| Crystal | Symmetry | Case | Theory | Remark | Result | observed |
|---|---|---|---|---|---|---|
| Pd-Pt-Al compound PdPt6Al | P4/mmm, tetragonal | - | r²SCAN | - | mean Bader charge (Pd) 0.15 e; mean Bader charge (Pt) -0.40 e; mean Bader charge (Al) 2.24 e | - |
| NiNb3Se6 | P6322 | Nb 3d core level, reference: niobium, in space group 229 | r²SCAN | - | binding energy from the Fermi level 203.43 eV; binding energy shift 1.13 eV; initial state part of the shift 1.28 eV; screening part of the shift -0.15 eV | - |
| Fe6Ti4O15 | P-1 | - | r2SCAN+U | - | bulk modulus 189 GPa | - |
| Zr-Co-Pt compound Zr4CoPt | I422, tetragonal | - | PET-OMat-S (machine-learned potential) | - | shear modulus (Hill average) 18.31 GPa; Young's modulus (Hill average) 52.36 GPa; elastic constant C11 162.6 GPa; elastic constant C12 133.7 GPa; elastic constant C13 97.01 GPa; elastic constant C33 150.4 GPa | - |
| Fe3GaSn2 | P6/mmm | - | r²SCAN | - | largest atomic moment 2.47 μB; magnetisation 0.00 T; size of the spin polarisation at Fermi level 0.00 %; lead of parallel spins over the best other order -15 meV per magnetic atom | - |
| c-In2O3 | - | N-on-O substitution (NO) | HSE06 | - | transition level above valence band (+3/+2) 1.16 eV; transition level below conduction band (+3/+2) 1.44 eV; transition level above valence band (0/-1) 1.93 eV; transition level below conduction band (0/-1) 0.66 eV | - |
| Zr-Zn-Ga compound Zr6ZnGa5 | Immm, orthorhombic | - | r²SCAN | - | energy of formation -0.5 eV per atom | - |
| orthorhombic FeSi2 | - | C-on-Si substitution (CSi), on the 16g position, fractional coordinates 0.13, 0.04, 0.73 | r2SCAN with HSE06 band edges | - | zero phonon line (electron capture at charge +1) 1.21 eV; relaxation energy (electron capture at charge +1) 0.20 eV; mean phonon energy (electron capture at charge +1) 48 meV; emission peak if radiative (electron capture at charge +1) 1.01 eV | - |
| V4CP2 | P-62m, hexagonal | (0001) surface plane, top layer V6P5, then V6C3P and, on the other side, top layer V6C3P, then V6P5 | r²SCAN | - | mean surface energy 2.58 J/m²; mean tensile surface stress averaged over directions 0.1 N/m | - |
| HfTi2Pd4As4 (hafnium titanium palladium arsenide) | Pm, monoclinic | - | r²SCAN | - | mean Bader basin volume (Hf) 13.6 Å³; mean Bader basin volume (Ti) 10.7 Å³; mean Bader basin volume (Pd) 18.0 Å³; mean Bader basin volume (As) 20.5 Å³ | - |
| olivine-type Ca2SiSe4 | - | H interstitial (H_i) | HSE06 | - | transition level above valence band (+1/-1) 1.95 eV; transition level below conduction band (+1/-1) 1.51 eV | - |
| CaAu3B (calcium gold boride) | P4mm, tetragonal | - | HSE06 | - | volume 18 Å³ per atom | - |
| NdZnSbO | P4/nmm | electrons | r2SCAN + spin-orbit coupling | The undoped crystal's own electrons and holes change the coefficient by 10 μV/K or more up to 10¹⁹ per cm³ at 600 K and up to 10¹⁹ at 900 K, and the second set's often at heavier doping and lower temperature too. Those values hang on the gap, and on giving electrons and holes the same relaxation time. r2SCAN usually makes a gap too narrow. In the DFT code and without spin-orbit coupling, HSE06 gives these bands a gap of 0.83 eV | Seebeck coefficient at 600 K (doping 1e+18 per cm³) -146 μV/K; Seebeck coefficient at 600 K (doping 1e+19 per cm³) -228 μV/K; Seebeck coefficient at 600 K (doping 1e+20 per cm³) -92 μV/K; Seebeck coefficient at 600 K (doping 1e+21 per cm³) -62 μV/K | - |
| AgCrSnS4 (silver chromium tin sulfide) | Imma, orthorhombic | temp. 300 K | r²SCAN | - | frequency below which heat is carried (50%) 38 cm-1; frequency below which heat is carried (90%) 130 cm-1 | - |
| Ho2Zn(SO4)2(TeO3)2 | P-1 | - | r²SCAN | - | field gradient Vzz (S) 1.68 ×10²¹ V/m²; field gradient's asymmetry (S) 0.69; quadrupole coupling size (S) 2.82 MHz; highest NQR line (S) 1.52 MHz | - |
| La2MgTiO6 | P21/c | - | r²SCAN | - | strongest infrared line 346 cm-1; strongest infrared line's intensity 1785 km/mol; total infrared intensity 11252 km/mol; highest polar longitudinal frequency 682 cm-1 | - |
| EuGdPd2P2 | P63/mmc | - | r²SCAN | - | shear modulus 45 GPa; Young's modulus 117 GPa | - |
| HgCd3Sb3As2P3 | P21 | - | Boltzmann equation in r2SCAN | - | mean lattice thermal conductivity at 300 K by the Boltzmann equation in r2SCAN 2.46 W/(m K); lattice thermal conductivity in its worst direction at 300 K by the Boltzmann equation in r2SCAN 2.11 W/(m K); ratio of the best direction's lattice thermal conductivity to the worst's at 300 K by the Boltzmann equation in r2SCAN 1.27; mean width of the phonons, as a share of their frequency, at 300 K by the Boltzmann equation in r2SCAN 1.53 %; share of the lattice thermal conductivity that is tunnelling between modes at 300 K by the Boltzmann equation in r2SCAN 3.19 % | - |
| Ti5NbTe2 (titanium niobium telluride) | P-4m2, tetragonal | spin-orbit: if heavy | Eliashberg theory (on r2SCAN's linear response, with PBEsol's spin-orbit correction) | - | superconducting temperature by isotropic Eliashberg theory 9.3 K; superconducting temperature by anisotropic Eliashberg theory in r2SCAN, with any correction for spin-orbit coupling 9.7 K; electron-phonon coupling λ 0.90; logarithmic mean energy of the phonons that couple in r2SCAN, with any correction for spin-orbit coupling 16.8 meV; Sommerfeld coefficient γ in r2SCAN, with any correction for spin-orbit coupling 40.66 mJ/(mol K²); London penetration depth without defects in r2SCAN, with any correction for spin-orbit coupling 76 nm | - |
| Ti3Ta2NbC6 (titanium tantalum niobium carbide) | P-3m1, trigonal | - | r²SCAN | - | resistivity from phonons at 300 K (in the basal plane) 18.24 μΩ cm; resistivity from phonons at 300 K (along c) 19.34 μΩ cm; electron-phonon coupling constant λ 0.553; electrons' mean free path at 300 K 5.825 nm | - |
| Er-Hg compound ErHg2 | P6/mmm, hexagonal | - | r²SCAN | - | resistivity times mean free path along worst axis 16.1 ×10⁻¹⁶ Ω m²; spin polarisation of current 8 % | - |
| Nb-Cr compound NbCr | Pm-3m, cubic | - | r²SCAN | - | bulk modulus 179 GPa | - |
| Cs2CuNbSe4 (cesium copper niobium selenide) | Fddd, orthorhombic | - | r2SCAN+rVV10 | - | mean electron mass 2.30 electron masses | - |
| LiSr2CuN2 (lithium strontium copper nitride) | P42/mnm, tetragonal | - | r²SCAN | - | electron mass (in the ab plane) 0.42 m_e; electron mass (along c) 1.1 m_e | - |
| La3SnO6 (lanthanum tin oxide) | Cmc21, orthorhombic | - | HSE06 + spin-orbit coupling | - | undoped conductivity over relaxation time (300 K) 35 ×10¹⁸ per Ω m s; undoped conductivity over relaxation time (600 K) 41 ×10¹⁸ per Ω m s; undoped conductivity over relaxation time (900 K) 42 ×10¹⁸ per Ω m s | - |
| rock-salt ScSb | Fm-3m | - | r²SCAN | - | volume 25 Å³ per atom | volume 25.05 Å³/atom (diffraction) |
| Sc-Mg-Co compound ScMg2Co | P4mm, tetragonal | - | r²SCAN | - | colour CIELAB (L*) 78; colour CIELAB (a*) 0.00; colour CIELAB (b*) -2; colour CIELAB (C*) 3 | - |
| GaAg2BS4 | I-4, tetragonal | antisite S on the B sublattice (SB) | r2SCAN with HSE06 band edges | - | unpaired electrons (charge +1) 0.00; unpaired electrons (charge 0) 1; unpaired electrons (charge -1) 0.00; unpaired electrons (charge -2) 1; unpaired electrons (charge -3) 0.00 | - |
| Rh-Pd-Cu compound RhPd14Cu | Amm2, orthorhombic | - | r²SCAN | - | mean Bader charge (Rh) 0.09 e; mean Bader charge (Pd) -0.03 e; mean Bader charge (Cu) 0.30 e | - |
| Sr4Pd4O11 | Pm | - | r²SCAN | - | elastic constant (C11) 214 GPa; elastic constant (C12) 91.3 GPa; elastic constant (C13) 126 GPa; elastic constant (C22) 192 GPa; elastic constant (C23) 83.1 GPa; elastic constant (C33) 216 GPa | - |
| manganocolumbite (Nb2MnO6) | - | temp. 300 K | r2SCAN+U | - | frequency below which heat is carried (50%) 68 cm-1; frequency below which heat is carried (90%) 188 cm-1 | - |
| dolerophanite (Cu2O5S) | - | - | B3LYP | - | calculated band gap 3.4 eV | - |